DFT results

r²SCAN predicts that trigonal BiBeSrH [P3m1] has a formation energy of -0.59 eV/atom. r²SCAN gives orthorhombic AlInLa$_3$ [Cmcm] a formation energy of -0.39 eV/atom. r²SCAN gives tetragonal TaRb$_2$FrTe$_4$ [P-42m] (P222 site ordering, fraction of unlike pairs = 67%) a formation energy of -0.96 eV/atom. r²SCAN gives monoclinic Hg$_4$SeS$_2$Te [Pm] a formation energy of -0.20 eV/atom. PET-OMat-S (machine-learned potential) predicts that orthorhombic NbV$_{15}$ [Cmmm] has a formation energy of 0.02 eV/atom. r²SCAN predicts that rhombohedral Cd$_5$SSe$_4$ [R3m] has a formation energy of -0.77 eV/atom. r²SCAN gives spinel WNa$_2$O$_4$ a formation energy of -2.34 eV/atom. When it is measured, the formation enthalpy is -1545 kJ/mol, or -2.287 eV/atom (reaction calorimetry). HSE06 predicts that wurtzite-stannite ZnCu$_2$GeS$_4$ [Pmn2$_1$] has a formation energy of -0.58 eV/atom. RPA@r2SCAN gives ScRh5Sb [P4/mmm] a formation energy of -0.38 eV/atom. r2SCAN+rVV10 gives monoclinic Hg$_5$Se [C2/m] a formation energy of -0.04 eV/atom. r2SCAN+rVV10 gives Y4SbTe7 [P-4m2] a formation energy of -1.36 eV/atom. r²SCAN gives cubic MoW$_2$V [F-43m] a formation energy of -0.10 eV/atom. r2SCAN+rVV10 gives monoclinic Bi$_6$IrRh [C2/m] a formation energy of -0.11 eV/atom. r²SCAN predicts that DyNiIn2 [No. 63] has a formation energy of -0.54 eV/atom. optB88-vdW gives rhombohedral In$_2$Ir$_3$Zr$_2$ [R-3m] (remark: doubtful: it includes the strain energy of another functional's geometry) a formation energy of -0.65 eV/atom. MS2 predicts that tetragonal Ag$_5$CsTe$_3$ [P4$_2$/mnm] has a formation energy of -0.30 eV/atom. r²SCAN gives trigonal Fe$_8$W$_3$Ti [P3m1] a formation energy of 0.08 eV/atom. rev-vdW-DF2 gives orthorhombic Ti$_2$I$_5$Br [Amm2] a formation energy of -1.21 eV/atom. HSE06 gives ZrWSe4 [P2/m] (remark: doubtful: it includes the strain energy of another functional's geometry) a formation energy of -0.80 eV/atom. r²SCAN predicts that orthorhombic InPd$_5$Sc$_6$ [Immm] has a formation energy of -0.83 eV/atom. r2SCAN+rVV10 predicts that rhombohedral TiBi$_3$Tl$_3$S$_8$ [R-3m] has a formation energy of -0.67 eV/atom. r²SCAN gives Mo4GaSiC2 [P-6m2] a formation energy of -0.12 eV/atom. GGA-PBE predicts that D022 Pt$_3$V [I4/mmm] has a formation energy of -0.46 eV/atom. Measurements on Pt3V (I4/mmm) find a formation enthalpy of -110 kJ/mol (direct synthesis calorimetry at 1473 K). r2SCAN+rVV10 gives orthorhombic SrCsAs [Pnma] a formation energy of -1.01 eV/atom.